When rhombohedral barium titanate in R3m (-0.8% uniaxial strain along [1-100]) is calculated with ωB97X, the calculated lowest direct bandgap is 8.962 eV. In the lab, unstrained BaTiO3 (tetragonal, P4mm) shows a smallest direct gap of 3.05 eV (single crystal, 298 K, from k^2 extrapolation, optical absorption edge).

We ran DFT-r2SCAN on indium oxide in R3̄ and found that its calculated lowest direct bandgap is 1.828 eV. Measurements on In2O3 (bixbyite, Ia-3) find a band gap of 2.9 eV (direct).

When Cs3SO4H in P-43m (+1% uniaxial strain along [111]) is calculated with DD-PBE0, the calculated lowest direct bandgap is 5.800 eV.

When Pt2P3N in P21 (-4.5% uniaxial strain along [010]) is calculated with DFT-r2SCAN, the calculated lowest direct bandgap is 0.897 eV.

We ran DFT-HSE06 on Al6N2P3As in P3m1 (at 2 GPa) and found that its calculated lowest direct bandgap is 0.190 eV.

We ran PBE0 on Ga₄N₂PAs in I4̄ and found that its calculated lowest direct bandgap is 2.556 eV.

We ran DFT-HSE06 on CdI2-type nickel dioxide (started as C2/m) and found that its calculated lowest direct bandgap is 2.529 eV.

We ran DFT-HSE06 on CoAsO₄ in Pnc2 and found that its calculated lowest direct bandgap is 3.475 eV.

We ran GW (G₀W₀@PBE) on BeO in Fm-3m and found that its calculated lowest direct bandgap is 11.20 eV. Measurements on BeO (wurtzite, P63mc) find a band gap of 10.6 eV.

When AcZn₂VN₄ in I4̄2m (+1% uniaxial strain along [001]) is calculated with mBEEF, the calculated lowest direct bandgap is 1.830 eV.

We ran HISS+SOC on the strontium arsenide(1 0 0) surface in Immm (9.1 Å film) (remark: doubtful: the gap is so narrow that the bands may be crossed or inverted) and found that its calculated lowest direct bandgap is 0.068 eV.

When ZrSSe in P6₃mc is calculated with r2SCAN+D3(BJ), the calculated lowest direct bandgap is 1.536 eV.